Computed values

[r2SCAN] Hf4InGe7 [I-4m2]: energy above the convex hull = 30 meV per atom, cohesion energy = 5.03 eV/atom, N(E_F) = 0.24 per eV per atom, band value of the electronic specific heat coefficient = 6.7 mJ/(mol K²), theoretical density = 10.15 g/cm³, heat of formation with spin-orbit effects included = -0.444 eV/atom
[r2SCAN] TiP2 [Pnma]: energy above the convex hull = 0.0 meV per atom, cohesion energy = 4.70 eV/atom, N(E_F) = 0.20 per eV per atom, band value of the electronic specific heat coefficient = 1.38 mJ/(mol K²), theoretical density = 4.28 g/cm³; vs experiment: TiP2 (phase not stated): density 4.272 g/cm³ (X-ray)
[a learned potential, harmonic, at constant volume, without any electrons' part, on a structure that the potential relaxed and DFT didn't] tetragonal Ti4N5 [I4/m]: lattice specific heat C_v at 298 K (harmonic phonons, ML potential) = 160.2 J/(mol K)
[r2SCAN] La2Pt9Ga [Cmmm]: energy above the convex hull = 0.0 meV per atom, cohesion energy = 6.06 eV/atom, N(E_F) = 0.49 per eV per atom, band value of the electronic specific heat coefficient = 13.9 mJ/(mol K²), theoretical density = 15.67 g/cm³, heat of formation with spin-orbit effects included = -0.875 eV/atom
[r2SCAN] cubic Sr4MgFe3O12 [Im-3m]: energy above the convex hull = 0.0 meV per atom, cohesion energy = 5.19 eV/atom, N(E_F) = 0.17 per eV per atom, band value of the electronic specific heat coefficient = 7.8 mJ/(mol K²), theoretical density = 5.42 g/cm³
[r2SCAN] HfZrPd2Ag2In2 [P-4m2]: energy above the convex hull = 45 meV per atom, cohesion energy = 4.29 eV/atom, N(E_F) = 0.36 per eV per atom, band value of the electronic specific heat coefficient = 6.88 mJ/(mol K²), theoretical density = 10.51 g/cm³, heat of formation with spin-orbit effects included = -0.444 eV/atom
[r2SCAN] Y4NiZn3 [P4/mmm]: energy above the convex hull = 15 meV per atom, cohesion energy = 3.56 eV/atom, N(E_F) = 0.75 per eV per atom, band value of the electronic specific heat coefficient = 14.16 mJ/(mol K²), theoretical density = 5.84 g/cm³
[r2SCAN] Ce2Ru2In3 [Pnma]: energy above the convex hull = 11 meV per atom, cohesion energy = 4.55 eV/atom, N(E_F) = 0.48 per eV per atom, band value of the electronic specific heat coefficient = 7.84 mJ/(mol K²), theoretical density = 8.75 g/cm³
[r2SCAN] monoclinic LaCoC2 [Cc]: heat capacity at 50 K and constant volume = 14.4 J/(mol K), heat capacity at 100 K and constant volume = 35.6 J/(mol K), heat capacity at 200 K and constant volume = 62.0 J/(mol K), heat capacity at 298 K and constant volume = 75.2 J/(mol K), heat capacity at 600 K and constant volume = 90.4 J/(mol K), heat capacity at 1000 K and constant volume = 96.0 J/(mol K)
[r2SCAN] tetragonal magnesium dihydride (MgH2), at 1.5 GPa: minimum optical phonon frequency ω_min at the Γ point (imaginary modes negative) = 201.1 1/cm, isobaric heat capacity C_p at T = 300 K = 33.81 J/(mol K), S at 298.15 K = 29.331 J/(mol K); vs experiment: MgH2 (P42/mnm) at ambient pressure: heat capacity 35.4 J/(mol K) (298.15 K, evaluated compilation), standard entropy 31.1 J/(mol K) (single crystal, 298 K)
[r2SCAN] TaTcIrGa [F-43m]: energy above the convex hull = 0.0 meV per atom, cohesion energy = 6.66 eV/atom, N(E_F) = 0.03 per eV per atom, band value of the electronic specific heat coefficient = 0.28 mJ/(mol K²), theoretical density = 15.03 g/cm³, heat of formation with spin-orbit effects included = -0.612 eV/atom
[r2SCAN] monoclinic Sc3Au2Al4 [C2/m]: energy above the convex hull = 46 meV per atom, cohesion energy = 4.38 eV/atom, N(E_F) = 0.56 per eV per atom, band value of the electronic specific heat coefficient = 11.88 mJ/(mol K²), theoretical density = 6.37 g/cm³, heat of formation with spin-orbit effects included = -0.700 eV/atom
[r2SCAN+rVV10] a-Si0.2C0.54H0.26 (1.998 g/cc) (remark: a learned potential made the glass): S_vib at T = 300 K = 0.997 k_B per atom, vibrational zero-point energy = 171 meV per atom
[PBEsol+DMFT] TiIr2Ge [Fm-3m]: linear specific heat coefficient γ = 16.908 mJ/(mol K²)
[r2SCAN] rhombohedral La3Rh7Pt2 [R-3m]: energy above the convex hull = 23 meV per atom, cohesion energy = 5.77 eV/atom, N(E_F) = 0.70 per eV per atom, band value of the electronic specific heat coefficient = 19.8 mJ/(mol K²), theoretical density = 11.52 g/cm³, heat of formation with spin-orbit effects included = -0.660 eV/atom
[r2SCAN] cubic Ba2AuAs [Fm-3m]: minimum optical phonon frequency ω_min at the Γ point (imaginary modes negative) = 56.88 1/cm, linear CTE α_avg (300 K) = 17.93 ×10⁻⁶ K⁻¹, average Grüneisen parameter at 300 K = 1.642, isobaric heat capacity C_p at T = 300 K = 101.16 J/(mol K), S at 298.15 K = 210.36 J/(mol K)
[PBEsol+DMFT] orthorhombic TaTiCo2 [Pmmm], P4/mmm order: linear specific heat coefficient γ = 20.480 mJ/(mol K²)
[PBEsol+DMFT] rhombohedral Sc3Fe2Co6Ni [R-3m]: linear specific heat coefficient γ = 95.65 mJ/(mol K²)
[PBEsol+DMFT] tetragonal Ti2MnFeIr2Al2 [P-4m2]: linear specific heat coefficient γ = 30.360 mJ/(mol K²)
[r2SCAN] monoclinic Y2WCrC3 [Cm]: energy above the convex hull = 40 meV per atom, cohesion energy = 6.43 eV/atom, N(E_F) = 0.42 per eV per atom, band value of the electronic specific heat coefficient = 7.00 mJ/(mol K²), theoretical density = 7.47 g/cm³, heat of formation with spin-orbit effects included = -0.348 eV/atom
[r2SCAN] tetragonal Ta2Ru3Al [P4/mmm]: energy above the convex hull = 91 meV per atom, cohesion energy = 7.01 eV/atom, N(E_F) = 0.59 per eV per atom, band value of the electronic specific heat coefficient = 8.28 mJ/(mol K²), theoretical density = 12.82 g/cm³, heat of formation with spin-orbit effects included = -0.613 eV/atom
[r2SCAN+rVV10] a-Si0.89Ca0.11O1.22N0.45 (remark: a learned potential made the glass): S_vib at T = 300 K = 1.61 k_B per atom, vibrational zero-point energy = 103 meV per atom
[r2SCAN] tetragonal Mn2Co2NiPtGa2 [P-4m2]: energy above the convex hull = 0.0 meV per atom, cohesion energy = 4.43 eV/atom, N(E_F) = 0.26 per eV per atom, band value of the electronic specific heat coefficient = 4.96 mJ/(mol K²), theoretical density = 10.22 g/cm³, heat of formation with spin-orbit effects included = -0.435 eV/atom
[r2SCAN+U] monoclinic LiCoF4 [P2_1/c]: heat capacity at 50 K and constant volume = 16.2 J/(mol K), heat capacity at 100 K and constant volume = 53.4 J/(mol K), heat capacity at 200 K and constant volume = 102.0 J/(mol K), heat capacity at 298 K and constant volume = 123.0 J/(mol K), heat capacity at 600 K and constant volume = 142.2 J/(mol K), heat capacity at 1000 K and constant volume = 147.0 J/(mol K)
[PBEsol+DMFT] tetragonal TiV2N(100) [P4/nmm], 7.5 Å film: linear specific heat coefficient γ = 14.784 mJ/(mol K²)
[r2SCAN] tetragonal ordered Zr3In0.5Al0.5 [P4/mmm]: energy above the convex hull = 0.0 meV per atom, cohesion energy = 5.32 eV/atom, N(E_F) = 0.69 per eV per atom, band value of the electronic specific heat coefficient = 6.52 mJ/(mol K²), theoretical density = 6.62 g/cm³
[r2SCAN] hexagonal MgFe3Ru3P4 [P-6m2]: energy above the convex hull = 17 meV per atom, cohesion energy = 4.90 eV/atom, N(E_F) = 0.40 per eV per atom, band value of the electronic specific heat coefficient = 10.4 mJ/(mol K²), theoretical density = 7.17 g/cm³
[PBEsol+DMFT] orthorhombic AgPdO2 [Pmmm]: linear specific heat coefficient γ = 4.380 mJ/(mol K²)
[r2SCAN] orthorhombic SrZn2Ga5 [Immm]: energy above the convex hull = 88 meV per atom, cohesion energy = 2.59 eV/atom, N(E_F) = 0.22 per eV per atom, band value of the electronic specific heat coefficient = 4.16 mJ/(mol K²), theoretical density = 6.07 g/cm³
[r2SCAN] orthorhombic CrFe5Ir6 [Immm]: energy above the convex hull = 28 meV per atom, cohesion energy = 5.98 eV/atom, N(E_F) = 0.43 per eV per atom, band value of the electronic specific heat coefficient = 12.1 mJ/(mol K²), theoretical density = 15.33 g/cm³, heat of formation with spin-orbit effects included = -0.176 eV/atom
[PBEsol+DMFT] orthorhombic HfV2Pd2 [Cmcm]: linear specific heat coefficient γ = 14.465 mJ/(mol K²)
[r2SCAN+rVV10] a-B2O3-SiO2 (molar ratio 33.3:66.7) (remark: a learned potential made the glass; the cells have voids): S_vib at T = 300 K = 1.67 k_B per atom, vibrational zero-point energy = 117 meV per atom